Mg3Sb2 (P-3m1): theory against experiment

Entropy at 300 K: calculated: PBEsol 185.6 J/(K mol Mg3Sb2); PET-OMAD-S (machine-learned potential) 185.6 J/(K mol Mg3Sb2) | experiment: 136.7 J/(mol K) (standard entropy, 298 K); 136.6 J/(mol K) (standard entropy, hexagonal, 298 K)
Bulk modulus: calculated: LDA 47.6 GPa; PET-OMat-S+D3(BJ) (machine-learned potential) 48.52 GPa; PET-OMAD-S (machine-learned potential) 45.28 GPa; LAK 43.04 GPa; r²SCAN+D3(BJ) 48.59 GPa; PET-OMat-S (machine-learned potential) 42.13 GPa; SevenNet-l3i5+D3(BJ) (machine-learned potential) 47.28 GPa; BLYP+D3(BJ) 49.12 GPa; PBE 42.13 GPa; PBEsol+SOC 44.81 GPa; SevenNet-0 (machine-learned potential) 40.54 GPa; PBEsol 45.42 GPa; r2SCAN 46 GPa; r²SCAN+rVV10 47 GPa | experiment: 38 GPa (trigonal CaAl2Si2-type, 300 K, equation of state fit to powder XRD); 36.4 GPa (resonant ultrasound spectroscopy)
Formation energy: calculated: HSE06 -0.482 eV/atom; r²SCANh -0.528 eV/atom; r²SCAN+D3(BJ) -0.48 eV/atom; r²SCAN+rVV10 -0.486 eV/atom; r2SCAN -0.496 eV/atom; revPBE -0.377 eV/atom; BLYP+D3(BJ) -0.442 eV/atom; PBEsol -0.378 eV/atom; PW91 -0.395 eV/atom; BLYP -0.459 eV/atom; SCAN -0.416 eV/atom; LDA -0.406 eV/atom; PBE0 -0.498 eV/atom; vdW-DF3-opt2 -0.4 eV/atom | experiment: -71.74 kcal/mol, or -0.6222 eV/atom (formation enthalpy, α, 298 K); -68 kcal/mol, or -0.59 eV/atom (formation enthalpy); -68.1 kcal/mol, or -0.591 eV/atom (formation enthalpy); -300.1 kJ/mol, or -0.6221 eV/atom (formation enthalpy)
Heat capacity at 300 K: calculated: PET-OMAD-S (machine-learned potential) 122.2 J/(K mol Mg3Sb2); PBEsol 121.2 J/(K mol Mg3Sb2) | experiment: 124.6 J/(mol K) (heat capacity, 298 K); 120 J/(mol K) (heat capacity, 290 to 373 K, mean over 17-100 C); 124 J/(mol K) (heat capacity, 298 K)
Debye temperature: calculated: PBE 228.7 K; LDA 252.7 K; PBEsol 245.2 K; SevenNet-0 (machine-learned potential) 219.3 K; r2SCAN 245.1 K; PET-OMat-S+D3(BJ) (machine-learned potential) 244.7 K; SevenNet-l3i5+D3(BJ) (machine-learned potential) 213.6 K; r²SCAN+D3(BJ) 257.6 K; r²SCAN+rVV10 254 K; BLYP+D3(BJ) 268.9 K; LAK 219.5 K; PET-OMat-S (machine-learned potential) 214.5 K; PBEsol+SOC 237.9 K; PET-OMAD-S (machine-learned potential) 244.8 K | experiment: 241 K (single crystal, calorimetric, T^3 term of low-temperature heat capacity)